Conduction electrons in CaGeO$_{3}$ (calcium metagermanate) (space group C2/c) was studied in HSE06 + SOC, where its thermopower at 900 K for a doping level of 1e+18 cm⁻³ equals -531 μV/K, its thermopower at 900 K for a doping level of 1e+19 cm⁻³ equals -334 μV/K and its thermopower at 900 K for a doping level of 1e+20 cm⁻³ equals -153 μV/K.

A vacant S site in AgZn$_{3}$GaS$_{5}$ (space group P1) (1a site at (0.1, 0.13, 0.4)) was studied in HSE06 (remark: further charges may be stable), where its transition level (2+/0) above E$_{v}$ equals 1.07 eV, its transition level (2+/0) below E$_{c}$ equals 1.79 eV, its transition level (0/2−) above E$_{v}$ equals 2.64 eV and its transition level (0/2−) below E$_{c}$ equals 0.22 eV.

Within r2SCAN+U, Yb$_{2}$CoRuO$_{6}$ (space group P$\bar{1}$) is found to have a cobalt electric field gradient (V$_{zz}$) of 9.33 ×10²¹ V/m², an EFG asymmetry parameter η at the Co site of 0.71, a magnitude of e²qQ/h at the Co site of 94.7 MHz, a highest ν$_{NQR}$(Co) of 19.2 MHz, a ruthenium electric field gradient (V$_{zz}$) of -2.47 ×10²¹ V/m² and an EFG asymmetry parameter η at the Ru site of 0.90.

Ru$_{3}$Pt (space group P$\bar{6}$m2) was studied in r2SCAN, where its Im ε$_{inter}$ at ħω = 3 eV equals 27 and its Im ε$_{inter}$ at ħω = 5 eV equals 8.1.

La$_{2}$Y$_{4}$Ge$_{3}$O$_{2}$ (space group I4/mmm) was studied in r2SCAN (remark: metallic, and in good metals electrons carry most of the heat), where its Pugh's ductility index (B/G) equals 1.67, its longitudinal speed of sound equals 5.10 km s⁻¹, its transverse sound velocity equals 2.94 km s⁻¹, its mean sound speed equals 3.26 km s⁻¹, its Debye characteristic temperature equals 340 K and its lower limit of lattice thermal conductivity equals 0.75 W/mK.

Within HSE06 + SOC, electrons in As2S5 (space group C2/c) is found to have a maximum power factor divided by relaxation time at room temperature of 17 ×10¹⁰ W/(m K² s), a maximum power factor divided by relaxation time at 600 K of 33 ×10¹⁰ W/(m K² s) and a maximum power factor divided by relaxation time at 900 K of 45 ×10¹⁰ W/(m K² s).

CaCu$_{4}$ZnGa$_{2}$ (space group R$\bar{3}$m) was studied in r2SCAN, where its shear modulus G equals 27.5 GPa, its Young modulus equals 74.1 GPa, its transverse contraction ratio equals 0.35, its crystal density equals 6.58 g/cm³, its B equals 74.7 GPa and its Ranganathan–Ostoja-Starzewski anisotropy index equals 3.4.

Within r2SCAN, PbZrV$_{2}$O$_{8}$ (space group P$\bar{3}$m1) is found to have a mean Bader basin volume V$_{Bader}$ of Pb of 21.6 Å^3, a mean Bader basin volume V$_{Bader}$ of Zr of 10.2 Å^3, a mean Bader basin volume V$_{Bader}$ of V of 7.6 Å^3 and a mean Bader basin volume V$_{Bader}$ of O of 17.2 Å^3.

Neutral antisite As on the Ga sublattice (site 3 of 6) in Ga$_{6}$AlAs$_{6}$Sb (space group R3m) (42-atom cell, μ$_{i}$ = μ$_{i}$(pure element)) was studied in SevenNet-0 (machine-learned potential), where its formation energy equals 1.35 eV.

Within HSE06 + SOC, p-type transport in SiAsS (space group P$\bar{1}$) is found to have a thermopower at 900 K for a doping level of 1e+18 cm⁻³ of 671 μV/K, a thermopower at 900 K for a doping level of 1e+19 cm⁻³ of 473 μV/K, a thermopower at 900 K for a doping level of 1e+20 cm⁻³ of 277 μV/K and a thermopower at 900 K for a doping level of 1e+21 cm⁻³ of 102 μV/K.

Within r2SCAN, a random substitutional alloy of (Ti$_{0.25}$Cr$_{0.75}$)$_{2}$GeC (space group P6$_{3}$/mmc) is found to have a mean absolute spin magnetic moment within Cr atomic spheres of 1.88 μ_B, a mean absolute spin magnetic moment within Ti atomic spheres of 0.08 μ_B and a mean absolute spin magnetic moment within Ge atomic spheres of 0.06 μ_B.

AlVTe$_{2}$O$_{8}$ (space group P2$_{1}$/c) (geometry: r2SCAN-rVV10) was studied in LC-ωPBE, where its calculated smallest valence-to-conduction band separation at the same k-point equals 9.16 eV. As measured, it has a band gap of 2.9 eV (UV-vis diffuse reflectance).

Co2Pd2Pt (space group Immm) was studied in r2SCAN, where its mean Bader basin volume V$_{Bader}$ of Co equals 10.5 Å^3, its mean Bader basin volume V$_{Bader}$ of Pd equals 15.1 Å^3 and its mean Bader basin volume V$_{Bader}$ of Pt equals 17.1 Å^3.

Within r2SCAN+rVV10, a (120)-oriented surface of ordered CdTe$_{0.2}$S$_{0.8}$ (space group I$\bar{4}$) is found to have a surface ionization potential of 6.01 eV.

Na2Cu2US4 (space group C2/m) was studied in r2SCAN, where its Bader partial charge averaged over Na sites equals 0.88 e, its Bader partial charge averaged over Cu sites equals 0.44 e, its Bader partial charge averaged over U sites equals 2.01 e and its Bader partial charge averaged over S sites equals -1.16 e.

Within r2SCAN shifted to the HSE06 gap, Ba(N$_{3}$)Cl (space group P2$_{1}$/m) is found to have a refractive index extrapolated to infinite wavelength of 1.85, an ε$_{inf}$ of 3.42, an index of refraction at 589 nm of 1.89, an optical anisotropy Δn in the long-wavelength limit of 0.536, an optical anisotropy Δn (589 nm) of 0.591 and an Abbe no. of 31.

Sr$_{2}$LaNi (space group P4mm) (same cell size and shape as Ca$_{2}$LaNi) was studied in HSE06, where its electronic density of states near the Fermi level (within about 0.2 eV) equals 0.760 states/eV per atom and its average electron speed at the Fermi level equals 3.022 10⁵ m/s.

Within r2SCAN+rVV10, Sr2MnInSe5 (space group Cmc21) is found to have an unscreened plasma frequency of 1.24 eV, a v$_{F}$,rms of 2.41 ×10⁵ m/s, an interconnect figure of merit ρλ of 91.3 ×10⁻¹⁶ Ω m², a minimum plasma energy ħω_p of 1.05 eV, a Drude plasma energy (maximum over directions) of 1.34 eV and a ρλ along the most favorable axis of 82.4 ×10⁻¹⁶ Ω m².

Within r2SCAN, PtCu (space group P$\bar{6}$m2) (remark: metallic, and in good metals electrons carry most of the heat) is found to have a Pugh's ductility index (B/G) of 2.81, a longitudinal speed of sound of 4.51 km s⁻¹, a transverse sound velocity of 2.21 km s⁻¹, a mean sound speed of 2.49 km s⁻¹, a Debye characteristic temperature of 310 K and a lower limit of lattice thermal conductivity of 0.87 W/mK. Experimentally, PtCu (R-3m) has a Debye temperature of 314 K (from the low-temperature heat capacity, on a sample with 50.44 at.% Pt).

ScPd14Au (space group P4/mmm) was studied in r2SCAN, where its Sc 3d contribution to N(E$_{F}$) in states per eV per Sc atom equals 0.095, its Pd 4d contribution to N(E$_{F}$) in states per eV per Pd atom equals 1.33 and its Au 5d contribution to N(E$_{F}$) in states per eV per Au atom equals 0.22.

Within r2SCAN+rVV10, Rb2Mn2US6 (space group C2/m) is found to have a Mn 3d contribution to N(E$_{F}$) in states per eV per Mn atom of 0.24, a U 6d contribution to N(E$_{F}$) in states per eV per U atom of 0.020, a U 5f contribution to N(E$_{F}$) in states per eV per U atom of 0.15 and a S 3p contribution to N(E$_{F}$) in states per eV per S atom of 0.16.

Within r2SCAN, Ho$_{3}$Cu$_{3}$Sb$_{4}$ (space group I$\bar{4}$3d) (remark: without LO-TO splitting) is found to have an ω$_{max}$(Γ) of 211 1/cm.

Within r2SCAN, Pd7Bi3 (space group C2/m) is found to have a Pd 4d electron count per atom (filled states) of 9.4, a barycentre of the filled part of the Pd 4d band referenced to the Fermi energy of -2.71 eV, a Bi 6s electron count per atom (filled states) of 1.8, a barycentre of the filled part of the Bi 6s band referenced to the Fermi energy of -11.17 eV, a Bi 6p electron count per atom (filled states) of 3.0 and a barycentre of the filled part of the Bi 6p band referenced to the Fermi energy of -4.15 eV.

Within r2SCAN, Ca$_{3}$In$_{2}$Sn$_{4}$ (space group C2/m) is found to have an average imaginary part of the interband relative permittivity (800–2500 nm) of 24.

A substitutional Si impurity at the Sb site in FrNa$_{2}$SbS$_{4}$ (space group I$\bar{4}$2m) (1 of 4 replaced) was studied in r2SCAN, where its a equals 7.301 angstrom, its cell length c equals 9.126 angstrom, its average nearest-neighbor distance at the 4-coordinate dopant site equals 2.125 angstrom and its lattice volume change on a per-atom basis equals -1.532 %.

CsLuSe$_{2}$ (space group P6$_{3}$/mmc) was studied in HSE06, where its calculated energy band gap equals 2.64 eV.

Within r2SCAN+rVV10 and r2SCAN, AgCd$_{2}$AlTe$_{4}$ (space group I$\bar{4}$2m) (remark: signs depend on the cell's orientation) is found to have a piezoelectric polarisation per unit strain, e$_{14}$ of -0.15 C/m² and a piezoelectric polarisation per unit strain, e$_{36}$ of -0.06 C/m².

Within rev-vdW-DF2, MoSi (space group Pm$\bar{3}$m) is found to have an electronic density of states near the Fermi level (within about 0.2 eV) of 1.157 states/eV per atom and an average electron speed at the Fermi level of 4.538 10⁵ m/s.

Within r2SCAN, Ta2Co2RuIrZn2 (space group P-4m2) is found to have an unscreened plasma frequency of 3.54 eV, a v$_{F}$,rms of 4.90 ×10⁵ m/s, an interconnect figure of merit ρλ of 20.1 ×10⁻¹⁶ Ω m², a minimum plasma energy ħω_p of 3.23 eV, a Drude plasma energy (maximum over directions) of 3.69 eV and a ρλ along the most favorable axis of 18.9 ×10⁻¹⁶ Ω m².

wurtzite InAs (space group P63mc) was studied in PBEsol (remark: doubtful: two programs disagree under PBEsol), where its average linear thermal expansion coefficient at room temperature equals 4.808 10⁻⁶/K. When InAs (F-43m) is measured, the linear thermal expansion coefficient is 4.52 10⁻⁶/K (298 K).

Within HSE06, V$_{4}$O$_{9}$ (space group Pnma) is found to have a maximum magnitude of the atomic-sphere moment μ(V) of 0.70 μ_B.

La$_{2}$V$_{2}$N$_{5}$ (space group C2/m) was studied in r2SCAN, where its Im ε$_{inter}$ at ħω = 0.5 eV equals 1.1, its Im ε$_{inter}$ at ħω = 0.75 eV equals 6.6, its Im ε$_{inter}$ at ħω = 1 eV equals 6.4, its Im ε$_{inter}$ at ħω = 1.25 eV equals 4.6, its Im ε$_{inter}$ at ħω = 1.5 eV equals 3.7 and its Im ε$_{inter}$ at ħω = 2 eV equals 3.5.